{"compound": "Ga2AlNAs2", "space_group": "#119", "method": "PBEsol", "elastic stiffness coefficient c44 [GPa]": 54.75, "ν_VRH": 0.282, "hardness (Vickers, empirical estimate) [GPa]": 6.965, "longitudinal wave velocity of the polycrystalline aggregate [km/s]": 5.534, "isotropic aggregate V_S [km/s]": 3.048, "elastic Debye temperature θ_D [K]": 383.0}
{"compound": "K2Mn3Te4", "space_group": "#21", "method": "r²SCAN", "theoretical smallest valence-to-conduction band separation at the same k-point [eV]": 1.91}
{"compound": "ytterbium diiodide (YbI2)", "space_group": "#186", "method": "r2SCAN+rVV10", "density [g/cc]": 6.02, "E_coh per atom [eV atom⁻¹]": 3.46, "expt.": "YbI2 (hexagonal, P-3m1): density = 5.8 g/cm³"}
{"compound": "Cr2V3Se6", "space_group": "#149", "method": "r²SCAN", "remark": "the magnetic order is undecided", "magnetization M [μ_B/atom]": 0.3}
{"compound": "hcp elemental sodium", "method": "PBE", "volume per atom [Å³/atom]": 37, "expt.": "volume = 37.81 Å³/atom (5 K, diffraction)"}
{"compound": "La3ScN4", "space_group": "#65", "method": "r²SCAN", "density [g/cc]": 6.38, "ΔE vs. competing phases [meV atom⁻¹]": 172, "E_coh per atom [eV atom⁻¹]": 5.88, "electronic DOS g(E_F) [per eV per atom]": 0.02}
{"compound": "CsCl-type InPd", "method": "PBEsol", "volume per atom [Å³/atom]": 17}
{"compound": "CsNa2PS4", "space_group": "Pmn21", "method": "DD-RSH-CAM with spin-orbit coupling", "theoretical energy band gap [eV]": 5.2}
{"compound": "Ba2CuS2Br2", "space_group": "#139", "method": "r2SCAN+rVV10", "enthalpy of formation [eV atom⁻¹]": -1.9}
{"compound": "CuGe2P2", "space_group": "#1", "method": "r²SCAN", "volume per atom [Å³/atom]": 19}
{"compound": "W3MoS6Se2", "space_group": "#8", "system": "atomically thin sheet, 2-layer stack", "method": "MACE-MPA-0+D3(BJ) (machine-learned potential)", "cleavage energy E_cl [J/m²]": 0.5}
{"compound": "TlTe2", "space_group": "#139", "system": "wavelength: 633, thickness: 10", "method": "r2SCAN+rVV10", "CIELAB b*": 17, "chroma C*": 18, "flat-surface solar absorptance [%]": 32, "luminous transmittance in daylight (10 nm film) [%]": 79, "width of the hyperbolic energy window [eV]": 2.48, "reflectivity difference ΔR between polarisations at λ = 633 nm [points]": 60}
{"compound": "Bi3SbTe6", "space_group": "#6", "system": "atomically thin sheet, 1-layer slab", "method": "PBE+D3(BJ)", "cleavage energy E_cl [J/m²]": 0.4}
{"compound": "Sr2ZnN2", "space_group": "I4/mmm", "system": "at 20 GPa", "method": "PBEsol", "lowest optical phonon frequency at Γ (imaginary shown as negative) [cm⁻¹]": 97.01, "orientation-averaged phonon thermal conductivity at 300 K [W/m·K]": 15.71, "κ_L perpendicular to c at 300 K [W/m·K]": 14.43, "lattice thermal conductivity κ_L along c at 300 K [W/m·K]": 18.27, "mean phonon thermal conductivity κ_ph at 300 K, excluding phonon-isotope scattering [W/m·K]": 16.20}
{"compound": "La3In3SnTe7", "space_group": "R3", "method": "HSE06", "theoretical smallest valence-to-conduction band separation at the same k-point [eV]": 1.35, "theoretical band gap including spin-orbit coupling [eV]": 1.19}
{"compound": "wolframite indium orthotantalate", "space_group": "#13", "system": "neutral In antisite on the Ta site, 24-atom supercell, referenced to the pure elements", "method": "PBE", "remark": "doubtful: it includes the strain energy of another functional's geometry", "defect formation enthalpy ΔH_f [eV]": 9.3}
{"compound": "CsAgCl3", "space_group": "#140", "method": "r²SCAN", "modulus of rigidity (G) [GPa]": 6, "Young's modulus of elasticity [GPa]": 15}
{"compound": "Ir2RhPt", "space_group": "#99", "method": "PET-MAD-S 1.6 (machine-learned potential)", "remark": "without LO-TO splitting", "highest-frequency Γ mode without LO–TO splitting [cm⁻¹]": 212}
{"compound": "Ag2MnF6", "space_group": "#162", "method": "r2SCAN+U", "density [g/cc]": 5.19, "ΔE vs. competing phases [meV atom⁻¹]": -16}
{"compound": "Ba3CuCoVO8", "space_group": "#8", "method": "r²SCAN", "density [g/cc]": 5.50, "ΔE vs. competing phases [meV atom⁻¹]": 84, "E_coh per atom [eV atom⁻¹]": 5.38}
{"compound": "Al2PAs", "space_group": "#160", "system": "-1.5% equibiaxial strain in (0001)", "method": "HSE06@PBE", "theoretical smallest direct gap [eV]": 2.966}
{"compound": "Gd3Pd3Sb2As", "space_group": "#156", "method": "r²SCAN", "highest magnetic moment on any atom [μ_B]": 7.05, "saturation magnetization [T]": 0.00, "lowest energy among non-FM spin configurations, referenced to FM [meV per magnetic atom]": -5}
{"compound": "NaSrGa2Sn2", "space_group": "P63/mmc", "system": "no spin", "method": "r²SCAN", "volume per atom [Å³/atom]": 27}
{"compound": "Ni2H", "space_group": "#129", "method": "r²SCAN", "highest magnetic moment on any atom [μ_B]": 0.76, "saturation magnetization [T]": 0.40, "absolute spin polarisation at the Fermi level [%]": 65, "lowest energy among non-FM spin configurations, referenced to FM [meV per magnetic atom]": 5}